First-principles data

Task: estimate the r2SCAN + SOC result for electrons as charge carriers in rhombohedral Ba2SeS (space group R-3m).
Answer: Seebeck coefficient α for a doping density of 1e+18/cm³ at 900 K -644 μV/K, Seebeck coefficient α for a doping density of 1e+19/cm³ at 900 K -446 μV/K, Seebeck coefficient α for a doping density of 1e+20/cm³ at 900 K -253 μV/K and Seebeck coefficient α for a doping density of 1e+21/cm³ at 900 K -94 μV/K

Task: estimate the r2SCAN+rVV10 with HSE06 band edges result for monolayer phosphorene stacked on monolayer Cu2WS4 (remark: this method failed a lab check: barrier for holes).
Answer: ΔEv (Cu2WS4 relative to phosphorene) -0.947 eV

Task: estimate the r2SCAN+rVV10 result for a randomly substituted solid solution of PbSe1−xSx (x = 0.889) (space group Fm-3m).
Answer: average volume per atom 26.5 Å³ per atom

Q: What does r2SCAN+rVV10 give for the monoclinic Sr3Pd2Sb4(010) surface (space group C2/m) (top layer Sr3Pd2Sb4, then Sr3Pd2Sb4)?
A: The mean tensile surface stress (τ11 + τ22)/2 is -0.1 N/m.

Q: What does PBEsol give for Ir6Rh6Ti3Al (space group Fmm2)?
A: The E_form is -0.62 eV atom⁻¹.

Task: estimate the HSEsol result for tetragonal Nb4N5 (space group I4/m) (biaxial ε∥ = +0.8%, (001) plane).
Answer: calculated band-gap energy 0.00 eV

Task: estimate the AM05 result for rhombohedral BaLi4As2 (space group R-3m).
Answer: electron effective mass m* 0.38 mₑ

Task: estimate the HSE06 result for triclinic AgTiF6 (space group P-1).
Answer: ε_inf 2.73, refractive index (RI) 1.65, Δn 0.172, reflectivity below the band gap 0.060 and electronic contribution to the polarizability 9.66 Å³ per formula unit

Q: What does r2SCAN+U+rVV10 give for monoclinic CoMn2O6 (space group C2/m)?
A: The high-frequency edge of the phonon DOS is 703 cm-1, the highest zone-centre LO frequency is 703 cm-1, the arithmetic mean of the phonon frequencies is 447 cm-1, the Debye temperature from the first moment of the phonon density of states is 858 K, the widest phononic band gap is 0 cm-1 and the zero-point energy correction is 83.2 meV atom⁻¹.

Task: estimate the r2SCAN+rVV10 result for monoclinic ZrMo2O7 (space group P21/c).
Answer: average volume per atom 11.9 Å³ per atom

Task: estimate the r2SCAN+rVV10 result for a-SiO2-SrO-CaO (molar ratio 60:24:16) (remark: a learned potential made the glass).
Answer: isochoric specific heat capacity from harmonic phonons at 100 K 0.265 J/g·K, isochoric specific heat capacity from harmonic phonons at 150 K 0.388 J/g·K, isochoric specific heat capacity from harmonic phonons at 200 K 0.484 J/g·K, isochoric specific heat capacity from harmonic phonons at 250 K 0.560 J/g·K, isochoric specific heat capacity from harmonic phonons at 300 K 0.621 J/g·K and isochoric specific heat capacity from harmonic phonons at 400 K 0.711 J/g·K

Task: estimate the BEEF-vdW result for tetragonal CaZnGa2Al (space group I-4m2) (biaxial ε∥ = +1.5%, (001) plane).
Answer: average volume per atom 20.5 Å³ per atom

Task: estimate the r2SCAN+rVV10 with HSE06 band edges result for R3c BiAlO3(11-20) on top of Cmc21 Ge2ON2(110).
Answer: ΔEv (BiAlO3 relative to Ge2ON2) -0.0139 eV and ΔEc (BiAlO3 relative to Ge2ON2) -0.792 eV

Q: What does r2SCAN give for monoclinic CuMgP4O12 (space group C2/c) (calculated at 600 K)?
A: The phonon frequency at which cumulative κ_lat reaches 50% of the total is 58 cm-1 and the phonon frequency at which cumulative κ_lat reaches 90% of the total is 436 cm-1.

Task: estimate the r2SCAN shifted to the HSE06 gap result for cubic LiNbFeGe (space group F-43m).
Answer: α_dir(589 nm) 1.5 per μm and ideal solar cell efficiency for a 0.5 μm thick absorber with direct absorption only 11.0 %

Q: What does HSE06 give for tetragonal CsInS2 (space group I4/mcm)?
A: The calculated minimum direct energy gap is 3.239 eV and the hole effective mass (harmonic mean over directions) is 0.817 mₑ.

Q: What does r2SCAN+rVV10 give for triclinic C19H15F3N2 (space group P-1)?
A: The hull distance is 289 meV atom⁻¹, the cohesive energy per atom is 5.12 eV atom⁻¹ and the mass per unit volume is 1.44 g/cm3.

Q: What does r2SCAN give for Ag12ZnSn3 (space group P4/mmm)?
A: The shear modulus of elasticity is 21.3 GPa, the modulus of elasticity is 59.2 GPa, the Poisson's ratio (μ) is 0.39, the mass per unit volume is 9.75 g/cm3, the bulk modulus under hydrostatic loading is 91.2 GPa and the universal anisotropic index is 1.7.

Task: estimate the PBEsol result for MgTe (space group F-43m) (-3% uniaxial strain along [111]).
Answer: average volume per atom 32.9 Å³ per atom
Experimentally, unstrained MgTe (P63mc) has a volume of 33.00 Å³/atom (diffraction).

Q: What does r2SCAN give for triclinic Ba2Sr13 (space group P-1)?
A: The elastic stiffness C45 is -0.3 GPa, the elastic stiffness C46 is 1.3 GPa and the elastic stiffness C56 is 1.4 GPa.

Task: estimate the r2SCAN+rVV10 with HSE06 band edges result for Cmcm La3TaO7(110) on top of P-421m BaS3(101).
Answer: ΔEv (La3TaO7 relative to BaS3) -1.40 eV and ΔEc (La3TaO7 relative to BaS3) 1.08 eV

Task: estimate the r2SCAN result for tetragonal Fe2RuGa (space group P4/mmm).
Answer: reflectivity for light of wavelength 450 nm 53 %, reflectivity for light of wavelength 550 nm 60 %, reflectivity for light of wavelength 633 nm 61 % and reflectivity for light of wavelength 650 nm 61 %

Task: estimate the r2SCAN+rVV10 result for rhombohedral C8H2Mn2O6 (space group R-3).
Answer: Mn 3d orbital occupancy per atom 5.2, centroid of the occupied Mn 3d PDOS (E_VBM = 0) -2.30 eV, H 1s orbital occupancy per atom 0.7, centroid of the occupied H 1s PDOS (E_VBM = 0) -6.55 eV, C 2p orbital occupancy per atom 2.3 and centroid of the occupied C 2p PDOS (E_VBM = 0) -5.95 eV

Q: What does r2SCAN give for orthorhombic LaScIr (space group Pnma)?
A: The La 5d orbital occupancy per atom is 2.4, the La 5d-band center vs. EF (occupied states) is -2.15 eV, the La 4f orbital occupancy per atom is 0.2, the La 4f-band center vs. EF (occupied states) is -2.10 eV, the Sc 3d orbital occupancy per atom is 1.7 and the Sc 3d-band center vs. EF (occupied states) is -1.97 eV.